## GaPd2Mg8 in Cm
DFT (r2SCAN) results
V/N: 19.2 Å³/atom

## Zn5STe4 in R3m
PET-MAD-S 1.6 (machine-learned potential) results
V/N: 26.7 Å³/atom

## La2Pd4InGa in P-3m1
DFT (r2SCAN) results
V/N: 21.4 Å³/atom

## MoMnP2 in P6_3/mmc
PET-OMat-S (machine-learned potential) results
V/N: 13.5 Å³/atom

## Co3Ni2Cu2 in C2/m
DFT (r2SCAN) results
V/N: 10.9 Å³/atom

## Au5Pd2Ca4 in P2/m
DFT (r2SCAN) results
V/N: 22.1 Å³/atom

## AlPd2La in R-3m
DFT (LDA) results
V/N: 19.8 Å³/atom

## Zn3PdSr4 in Pmm2
DFT (r2SCAN) results
V/N: 30.3 Å³/atom

## ZnAg2GeTe4 in I-4
DFT (r2SCAN) results
V/N: 30.5 Å³/atom

## ZnIr2Zr in Fm-3m
DFT (r2SCAN) results
V/N: 15.7 Å³/atom

## CaRu2SiP in I4mm
mBEEF results
V/N: 16.2 Å³/atom

## HfZrS3 in C2/m
DFT (r2SCAN) results
V/N: 20.2 Å³/atom

## PtFrF6 in R-3m, (0001)-plane biaxial strain: +1%
HSE03 results
remark: doubtful: the run may have ended in a false, metastable or unconverged electronic or spin state
V/N: 20.8 Å³/atom

## TlFeSe2O8 in R-3
r2SCAN+U results
V/N: 15.2 Å³/atom

## AuZnF7 in Imma
r2SCAN+rVV10 results
V/N: 14.2 Å³/atom

## Co4Sc3Si4 in Immm
DFT (r2SCAN) results
V/N: 14.2 Å³/atom

## PtAg2O3 in C2/m
DFT (r2SCAN) results
V/N: 13.9 Å³/atom

## Ni2CaO4 in Pnma
r2SCAN+U results
V/N: 9.9 Å³/atom

## Cr3Si-type Mo3Si
HSEsol results
V/N: 14.1 Å³/atom
observed: volume 14.64 Å³/atom (diffraction)

## Hg4BeMgS6 in Cm
DFT (r2SCAN) results
V/N: 23.0 Å³/atom

## YLuO4 in Cm
SevenNet-0 (machine-learned potential) results
remark: doubtful: it relaxed to a cell whose proportions differ from the given one's by over 8%
V/N: 12.6 Å³/atom

## ZrTi3Cu2 in P4mm
DFT (r2SCAN) results
V/N: 16.2 Å³/atom

## CdO in F-43m
DFT (r2SCAN) results
V/N: 16.5 Å³/atom
observed: CdO (Fm-3m): volume 12.95 Å³/atom (diffraction)

## Ni4Cu5Al3 in P3m1
hybrid DFT (HSE06) results
V/N: 11.7 Å³/atom